1. Na2Sc2As2O (I4/mmm): SCAN+rVV10 density of electronic states g(E) within roughly 0.2 eV on either side of the Fermi level 0.068 states/eV per atom
2. CuZr3N4 (I4/mmm): HSE06 hybrid DFT density of electronic states g(E) within roughly 0.2 eV on either side of the Fermi level 0.196 states/eV per atom
3. Ni3CuAl2 (P4/mmm): DFT-LDA density of electronic states g(E) within roughly 0.2 eV on either side of the Fermi level 0.488 states/eV per atom
4. SrScAs (P4/nmm), (100) surface, 14.9 Å film: DFT (PBEsol) density of electronic states g(E) within roughly 0.2 eV on either side of the Fermi level 0.861 states/eV per atom
5. tetragonal BaAlAu2Zn (I-4m2, no. 119), on the lattice of BaMgAu2Zn: optB86b-vdW density of electronic states g(E) within roughly 0.2 eV on either side of the Fermi level 0.507 states/eV per atom
6. UAuSn (P63/mmc): PBEsol+SOC density of electronic states g(E) within roughly 0.2 eV on either side of the Fermi level 1.637 states/eV per atom, highest spin magnetic moment among all atomic sites 2.312 Bohr magnetons, maximum absolute m_orb over all atomic sites 1.336 Bohr magnetons [experimental value: UAuSn (alloy, P63/mmc): ordered moment = 1.1 μB (for U, neutron powder diffraction)]
7. monoclinic ScHfTi2O4 (P2/m, no. 10), on the lattice of ScHfTi2N4: HSEsol density of electronic states g(E) within roughly 0.2 eV on either side of the Fermi level 0.360 states/eV per atom
8. tetragonal HfIr2Si2 (I4/mmm, no. 139): r2SCAN meta-GGA density of electronic states g(E) within roughly 0.2 eV on either side of the Fermi level 0.294 states/eV per atom
9. rhombohedral Y3C2 (R-3m, no. 166), -1.6% biaxial strain in the (11-20) plane: DFT (PBEsol) density of electronic states g(E) within roughly 0.2 eV on either side of the Fermi level 0.399 states/eV per atom, strain energy 4.327 meV per atom, mean biaxial stress (tension positive) -2.121 GPa
10. rhombohedral Mg2Cu3S4Te (R3m, no. 160), +1.5% uniaxial strain along [0001]: rVV10 density of electronic states g(E) within roughly 0.2 eV on either side of the Fermi level 0.649 states/eV per atom
11. alpha-Ti (P63/mmc, no. 194), +1% uniaxial strain along [11-20], other dimensions held: DFT (PBEsol) density of electronic states g(E) within roughly 0.2 eV on either side of the Fermi level 1.141 states/eV per atom, average Fermi velocity 2.673 10⁵ m/s, strain energy 1.048 meV per atom, σ_uniaxial (tensile > 0) 1.833 GPa
12. hexagonal YScCTe (P63mc, no. 186): DFT-LDA density of electronic states g(E) within roughly 0.2 eV on either side of the Fermi level 0.280 states/eV per atom